Calculated properties

GGA-PBEsol predicts that Ga3Al3As2Sb4 (Cm) (biaxially strained by -2.4% in the (100) plane, cell otherwise fixed) has a CBM effective mass of 0.13 m_0. MACE-MPA-0 (machine-learned potential) predicts that Ta2MoN3 (P-6) has an enthalpy of formation of -0.74 eV atom⁻¹. MACE-MPA-0 (machine-learned potential) gives HfZr2Cr (Pmmm) an atomic volume of 20.7 Å³ per atom. GGA-PBEsol gives the (110) face of Cr3MnGaAl (P4mm) (6.1 Å thick layer) (remark: doubtful) a work function φ of 4.87 eV. r²SCAN predicts that Cr(SO4)F (I-4) has a maximum local magnetic moment of 2.40 μB, a μ0M of 0.00 T and a magnetic energy difference ΔE = E_other − EFM (lowest-energy other order) of -18 meV per magnetic atom. As measured, Ag2CdSnSe4 (orthorhombic, Cmc21) has a density of 5.821 g/cm³ (X-ray density). r2SCAN+rVV10 gives Ag2CdSnSe4 (Pmn21) a mass density of 5.76 g/cm^3, a decomposition energy (negative if stable) of 10 meV/atom and a cohesive energy of the solid of 3.13 eV atom⁻¹. r2SCAN, from the optical spectrum predicts that MgAuIn (P42/mmc) has an intraband plasma frequency of 7.09 eV. r2SCAN+rVV10 gives thallium(I) oxide (R-3m) an atomic volume of 22.6 Å³ per atom. GGA-PBEsol gives Pt2Al3 (P-3m1) (pressure: 10 GPa) a (ρλ)_c of 26.79 10⁻¹⁶ Ω m². In experiments on BiOBr (P4/nmm), the volume is 20.64 Å³/atom (diffraction). vdW-DF3-opt2 gives matlockite-type bismuth oxybromide an atomic volume of 21.0 Å³ per atom. GGA-PBE gives La2Cu2In (P4/mbm) a net magnetization of 0.00 μ_B/atom. r2SCAN+D4 predicts that Bi4PtBr4 (C2/m) has a net magnetization of 0.00 μ_B/atom.